Computed values

w-BN (space group P63mc) (-2% biaxial strain in the (10-10) plane) was studied in non-SCC DFTB (tight binding), where its atomic volume equals 6.1 Å3/atom. When unstrained BN (F-43m) is measured, the volume is 5.91 Å³/atom (diffraction).
RhCdSb (space group F-43m) was studied in PBEsol, where its atomic volume equals 20.4 Å3/atom.
Within PET-OMat-S (machine-learned potential), AuSbO2 (space group R-3m, #166) is found to have an atomic volume of 17.7 Å3/atom.
TiAg2F7 (space group P2_1, #4) was studied in r2SCAN+U, where its atomic volume equals 14.0 Å3/atom.
cubic diamond (C) (P = 4 GPa) was studied in PET-OMat-S (machine-learned potential), where its atomic volume equals 5.7 Å3/atom. When C (Fd-3m) at ambient pressure is measured, the volume is 5.67 Å³/atom (283 K, diffraction).
Within r2SCAN, Cs2Li2SnO4 (space group P-1) is found to have an atomic volume of 18.1 Å3/atom.
TiMoCu2 (space group P-6m2) was studied in SevenNet-0 (machine-learned potential), where its atomic volume equals 14.1 Å3/atom.
Within r2SCAN, ZrHoN2 (space group R-3m, #166) is found to have an atomic volume of 13.0 Å3/atom.
NaNbAs2O8 (space group C2/m, #12) was studied in r2SCAN+rVV10, where its atomic volume equals 13.3 Å3/atom.
LaCoAlCmO6 (space group R3) was studied in r2SCAN+U, where its atomic volume equals 10.8 Å3/atom.
Within r2SCAN, PbRbBO3 (space group P3, #143) is found to have an atomic volume of 20.6 Å3/atom.
BiPbAg2Rb4 (space group Amm2, #38) was studied in r2SCAN+rVV10, where its atomic volume equals 38.9 Å3/atom.